Simulation summary

Q: What does r2SCAN meta-GGA give for NaNdS2O8 in P-1 (at 300 K)?
A: The cubic forces at classical thermal displacements percent of harmonic is 13.

Task: estimate the r2SCAN meta-GGA result for spinel In5CuS8.
Answer: density 4.81 g/cm³, energy above competing phases -7 meV/atom and cohesive energy 3.56 eV/atom
In the lab, Cu0.5In2.5S4 (alloy, spinel, Fd-3m) shows a density of 4.85 g/cm³ (X-ray density).

Q: What does r2SCAN meta-GGA give for V3Nb2P2 in C2/m?
A: The absorption of a small sphere in water (400 to 700 nm) is 12 μm²/μm³ and the absorption of a small sphere in water (700 to 1350 nm) is 4.1 μm²/μm³.

Task: estimate the r2SCAN meta-GGA result for FeNb4P in P4/mcc.
Answer: density 8.02 g/cm³, energy above competing phases 131 meV/atom, cohesive energy 5.99 eV/atom and states at Fermi level 0.80 per eV per atom

Q: What does MS-B86bl give for CoRu6Mo in Cmm2 (remark: doubtful: it includes the strain energy of another functional's geometry)?
A: The formation energy is 0.05 eV/atom.

Q: What does LDA (VWN) give for Ir2Nb in Cmcm (on the lattice of CrIr2)?
A: The density of states within about 0.2 eV of the Fermi level is 0.720 states/eV per atom.

Task: estimate the r2SCAN meta-GGA result for PrKO2 in R-3m (at 600 K).
Answer: cubic forces at classical thermal displacements percent of harmonic 28, four phonon percent of heat carrying phonons scattering 18 and tunnelling percent of conductivity 10

Task: estimate the r2SCAN meta-GGA result for BaAgSi in P213.
Answer: mean Bader basin volume (Ba) 29.0 Å³, mean Bader basin volume (Ag) 27.1 Å³ and mean Bader basin volume (Si) 26.2 Å³

Q: What does DFT (PBEsol) give for Fe3N in P-6m2?
A: The density of states within about 0.2 eV of the Fermi level is 1.217 states/eV per atom, the mean Fermi velocity is 2.075 10⁵ m/s, the spin polarisation near the Fermi level is 37.19 %, the largest spin moment on one atom is 2.082 μB, the shear modulus (Hill average) is 122.0 GPa and the Young's modulus (Hill average) is 313.9 GPa.
Measurements on Fe3N (P6322) find an ordered moment of 2.2 μB (powder, for Fe, 4.2 K, time-of-flight neutron diffraction). Measurements on Fe3N (ε, P6322) find a shear modulus of 78 GPa and a Young's modulus of 203 GPa.

Q: What does r2SCAN meta-GGA give for MgIrF6 in R-3?
A: The formation energy is -2.48 eV/atom.

Task: estimate the r2SCAN meta-GGA result for In2Ga2Sn in C2/m.
Answer: unscreened plasma energy of free electrons 5.22 eV, least unscreened plasma energy over polarisations 4.48 eV, lowest plasmon 12.43 eV, plasmonic quality −ε1/ε2 at 633 nm 0.97, sunlight absorbed by an opaque piece 19 % and daylight through a 10 nm film 10 %

Q: What does DFT-LDA give for SnMn3 in Pm-3n (remark: not the ground state; doubtful)?
A: The formation energy is 0.28 eV/atom.

Q: What does r2SCAN meta-GGA give for a TiSi2/AlGaAs2 (110) Schottky contact?
A: The interface energy is 1.20 J/m².

Task: estimate the r2SCAN with spin–orbit coupling result for Cd2MgRb3Cl9 in P-3m1.
Answer: valence spin splitting 0.00 meV, valence spin splitting coefficient α 0.00 eV Å, conduction spin splitting 0.00 meV and conduction spin splitting coefficient α 0.00 eV Å

Q: What does r2SCAN+U give for CoFe3In3SnO12 in P63mc?
A: The calculated band gap is 1.88 eV.

Q: What does AM05 give for Mo2B3 in Imm2?
A: The density of states within about 0.2 eV of the Fermi level is 0.323 states/eV per atom.

Q: What does HSE06 hybrid DFT give for the Y_La–O_i pair in A-type lanthanum sesquioxide (remark: shallow levels aren't counted)?
A: The highest stable charge is 2 e and the lowest stable charge is -2 e.

Q: What does r2SCAN+rVV10 give for Cs6SI2Cl2 in C2/m?
A: The mean Bader basin volume (Cs) is 41.4 Å³, the mean Bader basin volume (S) is 45.7 Å³, the mean Bader basin volume (I) is 63.0 Å³ and the mean Bader basin volume (Cl) is 39.9 Å³.

Q: What does r2SCAN meta-GGA give for Na2RbBO3 in Pmmn?
A: The static dielectric constant is 6.5.

Task: estimate the r2SCAN+rVV10 result for SnInPmBr6 in P-31c.
Answer: electron effective mass 1.90 m_e

Q: What does r2SCAN meta-GGA give for Tb3CuSiS7 in P63 (at 600 K)?
A: The median free path (heat carriers) is 20 nm, the median speed (heat carriers) is 2.4 km/s and the median lifetime (heat carriers) is 8.0 ps.

Q: What does r2SCAN+rVV10 give for Ba2GeSe4 in Pnma?
A: The magnetic moment is 0.00 μB/atom.

Q: What does HSE06 hybrid DFT give for interstitial Hf diffusion in yttrium(III) fluoride in Pnma (orthorhombic, +2 charge state) (remark: At the highest saddle the closed shell isn't the lowest electronic state)?
A: The migration barrier (along [0 1 0]) is 1.16 eV.

Task: estimate the WC result for VIr3 in P63/mmc (remark: doubtful).
Answer: density of states within about 0.2 eV of the Fermi level 0.390 states/eV per atom

Task: estimate the DFT-LDA result for InTl3Ba4As4 in Cm.
Answer: calculated band gap 0.82 eV

Q: What does r2SCAN+rVV10 give for (CH3NH3)2AgRuCl6 in P-1?
A: The distance to the next valence band of its spin is 0.05 eV.

Task: estimate the r2SCAN meta-GGA result for SnNiHo in Pnma.
Answer: states at the Fermi level 0.52 per eV per atom

Q: What does r2SCAN+rVV10 with HSE06 band edges give for F on Te's site in Ag2ZnSiTe4 in I-4 (in the growth that favours it most)?
A: The formation energy with Fermi level at valence band top (charge +1) is 1.28 eV and the formation energy with Fermi level at valence band top (charge -1) is 3.32 eV.

Q: What does r2SCAN with HSE06 band edges give for a V_Si center in ZnSiAsP in Cc (remark: further charges may be stable)?
A: The transition level above valence band (-3/-4) is 1.76 eV and the transition level below conduction band (-3/-4) is 0.05 eV.

Q: What does AM05 give for ScYSe2 in P4/mmm?
A: The density of states within about 0.4 eV of the Fermi level is 0.624 states/eV per atom.

Q: What does r2SCAN+rVV10 give for cubic cesium cadmium tribromide?
A: The shear modulus is 16 GPa and the Young's modulus is 40 GPa.
As measured, CsCdBr3 (P63/mmc) has a shear modulus of 7.7 GPa (G66, approximate).

Task: estimate the r2SCAN+rVV10 result for Al2In2Si11C11O6 in P3m1.
Answer: volume 10.7 Å³/atom